Computed values

r2SCAN+rVV10 predicts that amorphous Sn63In24Ga13 oxide (remark: a learned potential made the glass) has a harmonic lattice specific heat C<sub>V</sub> at 500 K of 0.447 J/(g K) and a harmonic lattice specific heat C<sub>V</sub> at 600 K of 0.462 J/(g K).
Meep, on r2SCAN gives MnOsAl3 (I4mm) an image contrast of the mask's dense lines of 95.2 % and a mask-induced best-focus difference between two pitches of 5.2 nm.
r2SCAN+rVV10 predicts that MnLa<sub>2</sub>Sb<sub>4</sub> (P-4m2, no. 115) has a ρ × λ (worst axis) of 184 ×10⁻¹⁶ Ω m² and a spin polarisation of the current of -8 %.
r²SCAN gives Sr2CaPd7B2 (R-3m) a compression modulus of 103 GPa.
SevenNet-l3i5 (machine-learned potential) gives SnCaK<sub>2</sub>O<sub>4</sub> (P2/m, no. 10) a compression modulus of 75 GPa.
r²SCAN predicts that Pb<sub>4</sub>Co<sub>11</sub>Si (Pm-3m, no. 221) has a magnetic moment per atom of 1.02 μB per atom.
r²SCAN gives WFe2Pt (P4/mmm) an interband contribution to ε<sub>2</sub> at 3 eV of 22 and an interband contribution to ε<sub>2</sub> at 5 eV of 8.3.
r²SCAN gives AuNb<sub>3</sub>Ta<sub>4</sub> (Pmmm, no. 47) a D(E<sub>F</sub>) with spin-orbit interaction of 0.84 per eV per atom.
r2SCAN+rVV10 predicts that Mn<sub>2</sub>PbO<sub>6</sub> (P-31m, no. 162) has a theoretical band gap of 1.00 eV.
HSE06 gives the (001) face of La<sub>2</sub>Mo<sub>3</sub>O<sub>12</sub> (lanthanum(III) molybdate) (P-42<sub>1</sub>m, no. 113) (top layer O, then Mo, from the bulk band edges) a conduction band minimum below the vacuum level of 4.51 eV.
r²SCAN gives RbTlAgF6 (C2) an Ag–F nearest-neighbor distance of 2.11 Å, a Tl–F nearest-neighbor distance of 2.11 Å and a Rb–F nearest-neighbor distance of 2.81 Å.
HSE12 gives MoNbSeTe<sub>3</sub> (P3m1, no. 156) (remark: doubtful: the run may have ended in a false, metastable or unconverged electronic or spin state) a maximum atom-resolved spin moment of 0.632 Bohr magnetons.
r²SCAN gives Zn<sub>6</sub>La<sub>5</sub>Sr (Cmmm, no. 65) a shear modulus of elasticity of 24.8 GPa, a tensile modulus of 63.0 GPa, a ν of 0.27, a theoretical density of 6.05 g/cm^3, an inverse volume compressibility of 45.5 GPa and an elastic anisotropy index Aᵁ of 0.53.
HSE06, without spin-orbit coupling predicts that Al<sub>32</sub>O<sub>47</sub> (P1, no. 1) (wavelength: 193, thickness: 2000, diameter: 50, bias: 3, gap: HSE06, bands: semilocal) has a theoretical bandgap of the photodiode absorber of 4.87 eV.
r²SCAN predicts that Al<sub>4</sub>Mg<sub>4</sub>Y<sub>5</sub> (I4/m, no. 87) has a formation energy from the elements of -0.29 eV atom⁻¹.
HSE06 predicts that NiYSi<sub>2</sub> (Amm2, no. 38) has a theoretical band gap of 0.00 eV.
r²SCAN predicts that MgLi<sub>2</sub>H<sub>4</sub> (Pbam, no. 55) has a theoretical band gap of 4.15 eV.
r²SCAN gives Ta2WCN2 (Amm2) a theoretical density of 14.28 g/cm^3, a decomposition energy ΔE<sub>d</sub> (compound minus competing phases) of 114 meV/atom, a crystal binding energy relative to isolated atoms of 7.70 eV atom⁻¹ and a DOS at the Fermi level of 0.12 per eV per atom.
r²SCAN predicts that In<sub>2</sub>PtK<sub>2</sub>O<sub>6</sub> (C2/m, no. 12) has a m<sub>h</sub>* (∥ b) of 2.0 m₀, a m* of holes at 9° from the a-axis of 3.8 m₀ and a hole effective mass m<sub>h</sub>* at 9° from the (001) normal of 10 m₀.
r²SCAN predicts that 10H-carborundum (P3m1, no. 156) (+0.5% axial strain in the [0001] direction) (remark: without LO-TO splitting) has a top zone-centre optical mode of 957 cm⁻¹. Experiment gives unstrained SiC (3-layer polytype, F-43m) a highest zone-centre phonon of 795 cm⁻¹ (Raman).
r²SCAN gives Np<sub>3</sub>Th<sub>5</sub>S<sub>8</sub> (R-3m, no. 166) a single-crystal elastic constant C11 of 163 GPa, a single-crystal elastic constant C12 of 63.5 GPa, a single-crystal elastic constant C13 of 101 GPa, a single-crystal elastic constant C33 of 127 GPa, a single-crystal elastic constant C44 of 86.8 GPa and a single-crystal elastic constant C14 of -51.2 GPa.
r²SCAN gives CaBiVO5 (P-1) a shear modulus of elasticity of 27.6 GPa, a tensile modulus of 70.2 GPa, a ν of 0.27, a theoretical density of 5.35 g/cm^3, an inverse volume compressibility of 47.6 GPa and an elastic anisotropy index Aᵁ of 3.7.
r2SCAN+rVV10 shifted to the HSE06 gap gives YCaKCl<sub>6</sub> (P-31c, no. 163) a refractive index extrapolated to infinite wavelength of 1.64, an electronic dielectric constant of 2.68, a refractive index at 589 nm of 1.66, a birefringence Δn at long wavelengths of 0.016, a Δn(589 nm) of 0.017 and a ν<sub>d</sub> of 44.
r²SCAN predicts that Ru<sub>2</sub>YbSi<sub>2</sub> (I4/mmm, no. 139) has a D(E<sub>F</sub>) with spin-orbit interaction of 1.77 per eV per atom.